At the r²SCAN + spin-orbit coupling level, LiSrCrF6 (P312) shows a spin magnetization μ₀M of 0.29 T.

At the PBEsol level, AsGeOs2Y (I4mm) shows a compression modulus of 169 GPa.

According to r2SCAN, Ir6TiW (P-6m2) has an abs. cross section per particle volume (small sphere in water, 400–700 nm) of 5.5 μm²/μm³ and an abs. cross section per particle volume (small sphere in water, 700–1350 nm) of 3.1 μm²/μm³.

As measured, CeO2 (Fm-3m) has a mean surface energy of 0.86 J/m² (surface enthalpy, hydrated surface, averaged over facets, calorimetry on nanoparticles). According to r2SCAN, the (110) surface of ceria (CeO2) (Fm-3m) has a surface energy per unit area of 1.09 J/m².

At the r2SCAN level, Ge2MgSr3 (Ibam) shows a distance to the convex hull of 70 meV atom⁻¹, a cohesive energy (E_coh) of 3.05 eV per atom and a D_calc of 3.81 g/cm³.

According to r²SCAN+rVV10, C24H16Cu4N30 (P-1) has a distance to the convex hull of 385 meV atom⁻¹, a cohesive energy (E_coh) of 4.92 eV per atom and a D_calc of 2.05 g/cm³.

At the LDA level, BaN2Ti (P4/nmm) shows a formation energy of -1.58 eV per atom.

Experimentally, GaP (F-43m) at ambient pressure has a volume of 20.24 Å³/atom (diffraction). At the SevenNet-0 (machine-learned potential) level, wurtzite gallium phosphide (P63mc) (at 1 GPa) shows an average volume per atom of 20.6 Å^3/atom.